Calculated properties

Pd5InSe (P4/mmm) was studied in DFT-r2SCAN, where its real part of the relative permittivity at 633 nm equals -8.5 and its ε″(633 nm) equals 21.

Within DFT-PBEsol, MgSe2 (C2/m) is found to have a volume per atom of 24.2 Å³ per atom.

Within r2SCAN with HSE06 band edges, N on As's site in FeAs4 (C2221) (site 8c at 0.22 0.48 0.7) is found to have a 300 K emission peak width (FWHM) for capture of a CBM electron by the +1 charge state of 0.23 eV.

Ba3Au2Al3 (Cmcm) was studied in DFT-r2SCAN, where its absorptive part of the interband relative permittivity at 3 eV equals 9.5 and its absorptive part of the interband relative permittivity at 5 eV equals 4.6.

Experimentally, Ga2Se (phase not stated) has a density of 5.02 g/cm³. gallium(I) selenide (P-3m1) was studied in r2SCAN+rVV10, where its mass density equals 5.94 g cm⁻³, its E_compound − E_competing phases equals 212 meV per atom, its cohesive energy equals 3.16 eV per atom and its D(EF) equals 0.28 per eV per atom.

Within DFT-r2SCAN, CrVS3 (R-3) is found to have an elastic tensor component C11 of 159 GPa, an elastic tensor component C12 of 50.8 GPa, an elastic tensor component C13 of 69.0 GPa, an elastic tensor component C33 of 173 GPa, an elastic tensor component C44 of 80.2 GPa and an elastic tensor component C14 of -13.6 GPa.

Within r2SCAN with HSE06 band edges, a Pb interstitial (Pb(i)) in lead uranate (Pbcm) (in the growth that favours it most) (remark: further charges may be stable) is found to have a defect formation energy at the valence band maximum (q = +4) of -1.74 eV, a defect formation energy at the valence band maximum (q = +3) of -0.83 eV and a defect formation energy at the valence band maximum (q = +2) of -0.30 eV.

TiNbAl (P6_3/mmc) was studied in rev-vdW-DF2, where its volume per atom equals 16.7 Å³ per atom.

A Ca vacancy (VCa) in Ca2BiGaO6 (P2_1/c) was studied in r2SCAN with HSE06 band edges, where its number of unpaired electrons per defect of charge +4 equals 0.00, its number of unpaired electrons per defect of charge +3 equals 1, its number of unpaired electrons per defect of charge +2 equals 0.00 and its number of unpaired electrons per defect of charge -2 equals 0.00.

Within r2SCAN shifted to the HSE06 gap, Zn7Sb2O12 (C2/c) is found to have a theoretical absorption threshold measured from the band-gap energy of 0.95 eV, a direct optical absorption onset E_onset at 10 μm⁻¹ of 4.42 eV, a 589 nm absorption coefficient due to k-conserving transitions of 0.00 per μm and an ideal solar cell efficiency η (thickness L = 0.5 μm, direct absorption) of 1.8 %.

In experiments on Ge2N2O (Cmc21), the volume is 13.68 Å³/atom (diffraction). Ge2N2O (Cmc21) was studied in DFT-PBEsol, where its volume per atom equals 13.9 Å³ per atom.

Within DFT-HSE06, Ge9Si (Imm2) is found to have a theoretical energy band gap of 0.88 eV.

BaAu2GeSe3S (P1) (at 300 K) was studied in r2SCAN+rVV10, where its frequency at 50% cumulative lattice thermal conductivity equals 23 cm-1 and its frequency at 90% cumulative lattice thermal conductivity equals 63 cm-1.

SnTe2 (P-3m1) was studied in DFT-HSE06, where its theoretical energy band gap equals 0.00 eV.

Ag3Zn2Al (Cmmm) was studied in DFT-r2SCAN, where its volume per atom equals 15.7 Å³ per atom.

As measured, LaF3 (P-3c1) has a volume of 13.69 Å³/atom (diffraction). lanthanum trifluoride (Pmmn) was studied in DFT-r2SCAN, where its volume per atom equals 12.7 Å³ per atom.